{"compound": "WTeSe", "space_group": "P-3m1", "system": "temperature: 300", "method": "Boltzmann equation in r²SCAN+rVV10", "direction-averaged lattice contribution to the thermal conductivity at 300 K from Boltzmann transport theory at the r2SCAN level [W/m·K]": 24.61, "smallest principal value of the lattice thermal conductivity tensor at 300 K from the Boltzmann transport equation with r²SCAN [W/m·K]": 1.20, "lattice thermal conductivity anisotropy κ_max/κ_min at 300 K (dispersion-corrected r2SCAN)": 30.2, "r2SCAN+vdW average phonon linewidth-to-frequency ratio at 300 K [%]": 0.3, "fractional contribution of intermode tunnelling to κ_ph at T = 300 K from the phonon Boltzmann equation in r2SCAN [%]": 0.00}
{"compound": "Lu2CdO4", "space_group": "Pnma", "system": "temperature: 300", "method": "Boltzmann equation in r²SCAN", "direction-averaged lattice contribution to the thermal conductivity at 300 K from Boltzmann transport theory at the r2SCAN level [W/m·K]": 1.61, "smallest principal value of the lattice thermal conductivity tensor at 300 K from the Boltzmann transport equation with r²SCAN [W/m·K]": 0.92, "lattice thermal conductivity anisotropy ratio κ_max/κ_min at 300 K (BTE, r2SCAN)": 2.94, "average frequency-normalised phonon broadening at 300 K at the r2SCAN level [%]": 6.5, "wave-like tunneling fraction of the lattice thermal conductivity at 300 K calculated with r2SCAN [%]": 36.19}
{"compound": "IrPTe", "space_group": "P2_13", "system": "temperature: 300", "method": "Boltzmann equation in r²SCAN", "direction-averaged lattice contribution to the thermal conductivity at 300 K from Boltzmann transport theory at the r2SCAN level [W/m·K]": 36.32, "smallest principal value of the lattice thermal conductivity tensor at 300 K from the Boltzmann transport equation with r²SCAN [W/m·K]": 36.32, "lattice thermal conductivity anisotropy ratio κ_max/κ_min at 300 K (BTE, r2SCAN)": 1.00, "average frequency-normalised phonon broadening at 300 K at the r2SCAN level [%]": 0.2, "fractional contribution of intermode tunnelling to κ_ph at T = 300 K from the phonon Boltzmann equation in r2SCAN [%]": 0.20}
{"compound": "Gd2Ni2Cl", "space_group": "P63/mmc", "system": "temperature: 300", "method": "Boltzmann equation in r²SCAN+rVV10", "remark": "without scattering by electrons or spins; metallic, and in good metals electrons carry most of the heat; the lattice part leaves out scattering by electrons, so may be too high", "direction-averaged lattice contribution to the thermal conductivity at 300 K from Boltzmann transport theory at the r2SCAN level [W/m·K]": 1.62, "smallest principal value of the lattice thermal conductivity tensor at 300 K from the Boltzmann transport equation with r²SCAN [W/m·K]": 0.59, "lattice thermal conductivity anisotropy ratio κ_max/κ_min at 300 K (BTE, r2SCAN)": 3.62}
{"compound": "Tm2O3", "space_group": "R-3c", "system": "temperature: 300", "method": "Boltzmann equation in r²SCAN", "direction-averaged lattice contribution to the thermal conductivity at 300 K from Boltzmann transport theory at the r2SCAN level [W/m·K]": 15.01, "r2SCAN phonon thermal conductivity κ_ph in the direction of poorest heat conduction at 300 K [W/m·K]": 14.4, "lattice thermal conductivity anisotropy ratio κ_max/κ_min at 300 K (BTE, r2SCAN)": 1.06, "⟨Γ/ω⟩ (phonon BTE, r2SCAN, 300 K) [%]": 1.70, "fractional contribution of intermode tunnelling to κ_ph at T = 300 K from the phonon Boltzmann equation in r2SCAN [%]": 2.00, "observed": "Tm2O3 (Ia-3): thermal conductivity = 9.64 W/(m K) (300 K)"}